First-principles data

formula; space group; system; method; result; measured
Er3Ga5; Pnma, orthorhombic; -; r2SCAN; "energy above hull 7 meV/atom; states at Fermi level 0.45 per eV per atom; unenhanced Sommerfeld coefficient 8.48 mJ/(mol K²); density 8.70 g/cm³"; -
NpB12; Fm-3m; -; r2SCAN; "energy above hull 0.0 meV/atom; cohesive energy 6.31 eV/atom; states at Fermi level 0.28 per eV per atom; unenhanced Sommerfeld coefficient 8.7 mJ/(mol K²); density 5.81 g/cm³; formation energy with spin-orbit coupling -0.263 eV/atom"; -
ZrTiCSe; R3m, rhombohedral; -; PBEsol+DMFT; electronic heat capacity coefficient γ 1.304 mJ/(mol K²); -
(11-20)-oriented Ir2Co3Ag surface; P3m1, trigonal; 4.0 Å thick film; PBEsol+DMFT; electronic heat capacity coefficient γ 147.18 mJ/(mol K²); -
Ta2MnCo3; R-3m; -; r2SCAN; "energy above hull 135 meV/atom; cohesive energy 5.68 eV/atom; states at Fermi level 1.07 per eV per atom; unenhanced Sommerfeld coefficient 15.12 mJ/(mol K²); density 12.78 g/cm³; formation energy with spin-orbit coupling -0.129 eV/atom"; -
ScTi3Fe8; R3m, rhombohedral; -; r2SCAN; "energy above hull 1 meV/atom; cohesive energy 4.83 eV/atom; states at Fermi level 0.54 per eV per atom; unenhanced Sommerfeld coefficient 15.2 mJ/(mol K²); density 6.45 g/cm³"; -
EuSn2O2(OH)2; P2_1, monoclinic; -; r2SCAN+rVV10; "energy above hull 54 meV/atom; cohesive energy 4.57 eV/atom; states at Fermi level 0.42 per eV per atom; unenhanced Sommerfeld coefficient 8.82 mJ/(mol K²); density 5.73 g/cm³; formation energy with spin-orbit coupling -1.742 eV/atom"; -
Ca3Ni2Ga4; C2/m, monoclinic; -; r2SCAN; "energy above hull 69 meV/atom; cohesive energy 3.45 eV/atom; states at Fermi level 0.55 per eV per atom; unenhanced Sommerfeld coefficient 11.61 mJ/(mol K²); density 4.72 g/cm³"; -
Cr2GaC (chromium gallium carbide); R3m, rhombohedral; -; r2SCAN; "energy above hull 31 meV/atom; cohesive energy 4.43 eV/atom; states at Fermi level 0.45 per eV per atom; unenhanced Sommerfeld coefficient 4.20 mJ/(mol K²); density 6.76 g/cm³"; "Cr2GaC (Cr2AlC type, P63/mmc): Sommerfeld coefficient = 20.248 mJ/(mol K²) (specific heat); Cr2GaC (P63/mmc): density = 6.81 g/cm³ (theoretical density from lattice parameters)"
NbAs (niobium monoarsenide); I4_1md, tetragonal; -; r2SCAN; "mean linear thermal expansion coefficient at 300 K 6.353 10⁻⁶/K; mean Grüneisen parameter at 300 K 1.504; heat capacity at constant pressure at 300 K 46.16 J/(mol K); entropy at 298.15 K 54.78 J/(mol K)"; heat capacity = 46.08 J/(mol K) (Weyl semimetal phase, single crystal, 300 K, thermal relaxation calorimetry)
PdNi5; C2/m; -; PBEsol+DMFT; electronic heat capacity coefficient γ 143.64 mJ/(mol K²); -
Ba3Pt2; R-3c, rhombohedral; -; r2SCAN; "energy above hull 42 meV/atom; cohesive energy 4.24 eV/atom; states at Fermi level 0.52 per eV per atom; unenhanced Sommerfeld coefficient 6.15 mJ/(mol K²); density 6.84 g/cm³; formation energy with spin-orbit coupling -0.683 eV/atom"; -
Zr2Ge; I4/mcm; -; r2SCAN; "energy above hull 0.0 meV/atom; cohesive energy 5.89 eV/atom; states at Fermi level 0.46 per eV per atom; unenhanced Sommerfeld coefficient 3.21 mJ/(mol K²); density 7.05 g/cm³"; -
Ba4AuGa; C2/c, monoclinic; -; r2SCAN; "energy above hull 52 meV/atom; cohesive energy 2.81 eV/atom; states at Fermi level 0.80 per eV per atom; unenhanced Sommerfeld coefficient 11.34 mJ/(mol K²); density 5.18 g/cm³; formation energy with spin-orbit coupling -0.406 eV/atom"; -
Ba2SnO2Se2; I4/mmm, tetragonal; -; r2SCAN; "isochoric heat capacity (50 K) 56.0 J/(mol K); isochoric heat capacity (100 K) 111.3 J/(mol K); isochoric heat capacity (200 K) 151.2 J/(mol K); isochoric heat capacity (298 K) 163.1 J/(mol K); isochoric heat capacity (600 K) 171.5 J/(mol K); isochoric heat capacity (1000 K) 173.6 J/(mol K)"; -
TiVCP; P6_3mc, hexagonal; -; r2SCAN; "energy above hull 0.0 meV/atom; cohesive energy 6.07 eV/atom; states at Fermi level 0.21 per eV per atom; unenhanced Sommerfeld coefficient 2.00 mJ/(mol K²); density 5.02 g/cm³"; -
Rb2MoS4 (dirubidium tetrathiomolybdate); Pnma, orthorhombic; -; r2SCAN+rVV10; "vibrational entropy (50 K) 51.8 J/(mol K); vibrational entropy (100 K) 119.0 J/(mol K); vibrational entropy (200 K) 210.0 J/(mol K); vibrational entropy (298 K) 271.6 J/(mol K); vibrational entropy (600 K) 387.1 J/(mol K); vibrational entropy (1000 K) 474.6 J/(mol K)"; -
InAlPSb; P-4m2, tetragonal; -; PBEsol; "lowest optical phonon at the zone centre (negative if imaginary) 46.34 cm⁻¹; mean linear thermal expansion coefficient at 300 K 4.420 10⁻⁶/K; mean Grüneisen parameter at 300 K 0.563; heat capacity at constant pressure at 300 K 91.32 J/(mol K); entropy at 298.15 K 132.36 J/(mol K)"; -
La2AgGa3; Fmmm, orthorhombic; -; r2SCAN; "energy above hull 34 meV/atom; cohesive energy 3.87 eV/atom; states at Fermi level 0.68 per eV per atom; unenhanced Sommerfeld coefficient 9.66 mJ/(mol K²); density 6.80 g/cm³"; -
Rh5Ag3; Pmm2, orthorhombic; with the lattice vectors of Co5Ag3; PBEsol+DMFT; electronic heat capacity coefficient γ 28.624 mJ/(mol K²); -
VMoSSe3; P3m1, trigonal; with the lattice vectors of NbMoSSe3; PBEsol+DMFT; electronic heat capacity coefficient γ 15.714 mJ/(mol K²); -
TlCuZrSe3; Cmcm; -; r2SCAN; "vibrational entropy (50 K) 50.4 J/(mol K); vibrational entropy (100 K) 114.0 J/(mol K); vibrational entropy (200 K) 203.4 J/(mol K); vibrational entropy (298 K) 259.8 J/(mol K); vibrational entropy (600 K) 362.4 J/(mol K); vibrational entropy (1000 K) 438.6 J/(mol K)"; -
Y2CoNi3Si4; P-4m2, tetragonal; +1.5% isotropic strain within the (100) plane; PBEsol+DMFT; electronic heat capacity coefficient γ 22.04 mJ/(mol K²); -
GdRh2Si2; I4/mmm, tetragonal; -; r2SCAN; "energy above hull 0.0 meV/atom; cohesive energy 6.02 eV/atom; states at Fermi level 0.25 per eV per atom; unenhanced Sommerfeld coefficient 2.90 mJ/(mol K²); density 8.48 g/cm³"; Sommerfeld coefficient = 4 mJ/(mol K²) (roughly, in the antiferromagnetic phase, below 5 K, from the heat capacity, on a single crystal)
ErFe6Ga6; Immm; -; r2SCAN; "energy above hull 0.0 meV/atom; states at Fermi level 0.39 per eV per atom; unenhanced Sommerfeld coefficient 12.1 mJ/(mol K²); density 8.34 g/cm³; net moment without 4f moments 13.05 μB per formula unit"; -
SrZn2F6; P-31m, trigonal; -; r2SCAN; "vibrational entropy (50 K) 23.4 J/(mol K); vibrational entropy (100 K) 74.7 J/(mol K); vibrational entropy (200 K) 171.9 J/(mol K); vibrational entropy (298 K) 246.6 J/(mol K); vibrational entropy (600 K) 392.4 J/(mol K); vibrational entropy (1000 K) 504.9 J/(mol K)"; -
Y3Fe2Au; P4/mmm, tetragonal; with the lattice vectors of Y3Ru2Au; PBEsol+DMFT; electronic heat capacity coefficient γ 59.706 mJ/(mol K²); -
Ta3NbC2; Pm; -; PBEsol+DMFT; electronic heat capacity coefficient γ 3.408 mJ/(mol K²); -
Pd3Au4Zn; C2/m, monoclinic; -; r2SCAN; "energy above hull 85 meV/atom; cohesive energy 3.60 eV/atom; states at Fermi level 0.36 per eV per atom; unenhanced Sommerfeld coefficient 6.72 mJ/(mol K²); density 15.17 g/cm³; formation energy with spin-orbit coupling -0.172 eV/atom"; -
Zr3VCo8; R3m, rhombohedral; -; r2SCAN; "energy above hull 59 meV/atom; cohesive energy 5.13 eV/atom; states at Fermi level 0.95 per eV per atom; unenhanced Sommerfeld coefficient 27.0 mJ/(mol K²); density 8.18 g/cm³"; -
CoNi3Cu2; P-3m1, trigonal; -; PBEsol+DMFT; electronic heat capacity coefficient γ 117.06 mJ/(mol K²); -
Au2HfO5; P2_1/c, monoclinic; -; PET-MAD, harmonic, on a structure that the potential relaxed and DFT didn't; "ratio of the lowest phonon gap's upper edge to its lower (1 if there is no gap) by a learned potential 1.11; zero-point energy by a learned potential 66.0 meV per atom; vibrational entropy at 298 K by a learned potential 168.0 J/(mol K)"; -